{"formula": "LaC2 (β, cubic, Fm-3m, Z = 4, high-temperature phase, above 1750 C)", "source": "experimental", "volume of the unit cell": "216 Å³, or 18.00 Å³ per atom"}
{"formula": "NH4CuF3 (tetragonal distorted perovskite, I4/mcm, Z = 4)", "source": "experimental", "volume of the unit cell": "288.5 Å³, or 8.02 Å³ per atom"}
{"formula": "ZnTe (F-43m, 8 atoms per cell, diffraction)", "source": "experimental", "volume of the unit cell": "224.6 Å³, or 28.08 Å³ per atom"}
{"formula": "CuInSe2 (I-42d, Z = 4)", "source": "experimental", "volume of the unit cell": "389.1 Å³, or 24.32 Å³ per atom"}
{"formula": "CuO (C2/c, Z = 4, diffraction)", "source": "experimental", "volume of the unit cell": "79.94 Å³, or 9.99 Å³ per atom"}
{"formula": "Nb3Au (Pm-3n, 8 atoms per cell, diffraction)", "source": "experimental", "volume of the unit cell": "141.3 Å³, or 17.66 Å³ per atom"}
{"formula": "RbMgCO3F (P-62m, Z = 3)", "source": "experimental", "volume of the unit cell": "277.4 Å³, or 13.21 Å³ per atom"}
{"formula": "SnO (Cmc21, 16 atoms per cell, diffraction)", "source": "experimental", "volume of the unit cell": "318 Å³, or 19.88 Å³ per atom"}
{"formula": "SiO2 (β-cristobalite, Fd-3m, 24 atoms per cell, 563 K)", "source": "experimental", "volume of the unit cell": "367.1 Å³, or 15.29 Å³ per atom"}
{"formula": "K2CrO4 (Pnma, 28 atoms per cell, diffraction)", "source": "experimental", "volume of the unit cell": "468.5 Å³, or 16.73 Å³ per atom"}
{"formula": "SrNiO3 (P63/mmc, Z = 2)", "source": "experimental", "volume of the unit cell": "120.7 Å³, or 12.07 Å³ per atom"}
{"formula": "ZrC (NaCl type, Fm-3m, Z = 4)", "source": "experimental", "volume of the unit cell": "103 Å³, or 12.87 Å³ per atom"}
{"formula": "C5H3NO2 (C2/c, 88 atoms per cell, 293 K, diffraction)", "source": "experimental", "volume of the unit cell": "939.5 Å³, or 10.68 Å³ per atom"}
{"formula": "ZnSb2O6 (trirutile, P42/mnm, 18 atoms per cell)", "source": "experimental", "volume of the unit cell": "201.5 Å³, or 11.19 Å³ per atom"}
{"formula": "Cs2AgSbCl6 (Fm-3m, Z = 4, powder X-ray diffraction)", "source": "experimental", "volume of the unit cell": "1230 Å³, or 30.74 Å³ per atom"}
{"formula": "AsH8C2NO4 (P21/c, Z = 4, 293 K, diffraction)", "source": "experimental", "volume of the unit cell": "575.7 Å³, or 8.99 Å³ per atom"}
{"formula": "BaS (cubic, Fm-3m, Z = 4)", "source": "experimental", "volume of the unit cell": "257.6 Å³, or 32.20 Å³ per atom"}
{"formula": "MgO (Fm-3m, Z = 4)", "source": "experimental", "volume of the unit cell": "74.94 Å³, or 9.37 Å³ per atom"}
{"formula": "H8PdC6N2Cl2 (P2/c, 38 atoms per cell, 296 K, diffraction)", "source": "experimental", "volume of the unit cell": "440.8 Å³, or 11.60 Å³ per atom"}
{"formula": "TlCr5Se8 (C2/m, Z = 2, diffraction)", "source": "experimental", "volume of the unit cell": "581.3 Å³, or 20.76 Å³ per atom"}
{"formula": "SnO (Cmc21, Z = 8, diffraction)", "source": "experimental", "volume of the unit cell": "318 Å³, or 19.88 Å³ per atom"}
{"formula": "LaFeGe3 (I4mm, Z = 2, powder X-ray diffraction)", "source": "experimental", "volume of the unit cell": "190.5 Å³, or 19.05 Å³ per atom"}
{"formula": "Ag5Cd8 (cI52, I-43m, 52 atoms per cell)", "source": "experimental", "volume of the unit cell": "994 Å³, or 19.12 Å³ per atom"}
{"formula": "CsHgAsS3 (P21/c, 24 atoms per cell, 296 K, diffraction)", "source": "experimental", "volume of the unit cell": "697.5 Å³, or 29.06 Å³ per atom"}